First-principles data

Q: What does MACE-MPA-0 (machine-learned potential) give for BaMn₂NP (No. 63) (remark: not the ground state; without LO-TO splitting)?
A: The highest phonon wavenumber at q = 0 (without LO–TO splitting) is 392 1/cm.

Task: estimate the MACE-MPA-0 (machine-learned potential) result for BaO3 (Aea2) (at 10 GPa) (remark: doubtful: it relaxed to a cell whose proportions differ from the given one's by over 8%; without LO-TO splitting).
Answer: highest phonon wavenumber at q = 0 (without LO–TO splitting) 882 1/cm

Task: estimate the DFT (r2SCAN) result for perovskite BiInO₃ (No. 33) (+1.5% (010) biaxial strain) (remark: without LO-TO splitting).
Answer: highest phonon wavenumber at q = 0 (without LO–TO splitting) 585 1/cm

Task: estimate the SevenNet-l3i5 (machine-learned potential) result for inverse Heusler Ti₂CoGa (remark: without LO-TO splitting).
Answer: highest phonon wavenumber at q = 0 (without LO–TO splitting) 239 1/cm

Task: estimate the DFT (LDA) result for bromellite (BeO) (-1% (101̄0) biaxial strain) (remark: without LO-TO splitting).
Answer: highest phonon wavenumber at q = 0 (without LO–TO splitting) 906 1/cm
Measurements on unstrained BeO (bromellite, P63mc) find a highest zone-centre phonon of 1097 cm⁻¹ (Raman).

Q: What does DFT-PBEsol give for Pb4Hg2S3Se3 (C2/m) (remark: without LO-TO splitting)?
A: The highest phonon wavenumber at q = 0 (without LO–TO splitting) is 202 1/cm.

Task: estimate the DFT-PBEsol result for BaPbSn₂O₆ (No. 155) (remark: without LO-TO splitting).
Answer: highest phonon wavenumber at q = 0 (without LO–TO splitting) 723 1/cm

Q: What does hybrid DFT (HSE06) give for La₂PtCu (No. 38) (-1.2% (100) biaxial strain) (remark: without LO-TO splitting)?
A: The highest phonon wavenumber at q = 0 (without LO–TO splitting) is 138 1/cm.

Task: estimate the r²SCAN+rVV10 result for C₅Cl₈F₄N₂O (No. 15) (remark: without LO-TO splitting).
Answer: highest phonon wavenumber at q = 0 (without LO–TO splitting) 1093 1/cm

Q: What does PET-OMat-S+D3(BJ) (machine-learned potential) give for MgCd₆Se₆Te (No. 160) (remark: without LO-TO splitting)?
A: The highest phonon wavenumber at q = 0 (without LO–TO splitting) is 314 1/cm.

Q: What does r²SCAN+rVV10 give for C₁₂H₂₄CaCl₂N₆O₇ (No. 5) (remark: without LO-TO splitting)?
A: The highest phonon wavenumber at q = 0 (without LO–TO splitting) is 3687 1/cm.

Task: estimate the PET-OMat-S (machine-learned potential) result for V₆AlZn (No. 38) (remark: without LO-TO splitting).
Answer: highest phonon wavenumber at q = 0 (without LO–TO splitting) 389 1/cm

Task: estimate the DFT (r2SCAN) result for Ge₅SSeTe₃ (No. 8) (remark: without LO-TO splitting).
Answer: highest phonon wavenumber at q = 0 (without LO–TO splitting) 254 1/cm

Q: What does DFT (r2SCAN) give for RbNF₆ (No. 148) (remark: without LO-TO splitting)?
A: The highest phonon wavenumber at q = 0 (without LO–TO splitting) is 690 1/cm.

Q: What does DFT (r2SCAN) give for Sr₃Sc₄O₉ (No. 146) (remark: without LO-TO splitting)?
A: The highest phonon wavenumber at q = 0 (without LO–TO splitting) is 732 1/cm.

Q: What does PET-MAD-S 1.6+D3(BJ) (machine-learned potential) give for 2H-CrS₂ (No. 194) (shear strain of +3.6% between the [112̄0] and [0001] directions) (remark: without LO-TO splitting)?
A: The highest phonon wavenumber at q = 0 (without LO–TO splitting) is 507 1/cm.

Task: estimate the DFT-PBEsol result for Sc₂Au₃Ag (No. 99) (remark: without LO-TO splitting).
Answer: highest phonon wavenumber at q = 0 (without LO–TO splitting) 238 1/cm

Task: estimate the hybrid DFT (HSE06) result for sphalerite-type CdSe (ε_biax = -3% in the (110) plane, all other strains zero) (remark: without LO-TO splitting).
Answer: highest phonon wavenumber at q = 0 (without LO–TO splitting) 183 1/cm
Measurements on unstrained CdSe (zincblende, F-43m) find a zone-centre TO phonon of 169 cm⁻¹ (300 K).

Task: estimate the DFT (r2SCAN) result for Ca₂(C₂O₄)Cl₂·2H₂O (No. 12) (remark: without LO-TO splitting).
Answer: highest phonon wavenumber at q = 0 (without LO–TO splitting) 3481 1/cm
Experiment gives Ca2(C2O4)Cl2·2H2O (C2/m) a highest zone-centre phonon of 3351 cm⁻¹ (powder, FTIR in KBr pellet).

Task: estimate the DFT-PBEsol result for Li₂MgSnSe₂Te₂ (No. 5) (remark: without LO-TO splitting).
Answer: highest phonon wavenumber at q = 0 (without LO–TO splitting) 363 1/cm

Task: estimate the SevenNet-0 (machine-learned potential) result for ZrHf₂Al₄ (No. 139) (remark: without LO-TO splitting).
Answer: highest phonon wavenumber at q = 0 (without LO–TO splitting) 371 1/cm

Task: estimate the DFT (r2SCAN) result for MgZn3Te4 (Amm2) (remark: without LO-TO splitting).
Answer: highest phonon wavenumber at q = 0 (without LO–TO splitting) 281 1/cm

Q: What does SevenNet-0 (machine-learned potential) give for LuInPbCl₆ (No. 149) (remark: without LO-TO splitting)?
A: The highest phonon wavenumber at q = 0 (without LO–TO splitting) is 250 1/cm.

Q: What does r²SCAN+U give for Sr₂MnWO₆ (No. 14) (remark: without LO-TO splitting)?
A: The highest phonon wavenumber at q = 0 (without LO–TO splitting) is 814 1/cm.
As measured, it has a highest zone-centre phonon of 830 cm⁻¹ (powder, Raman).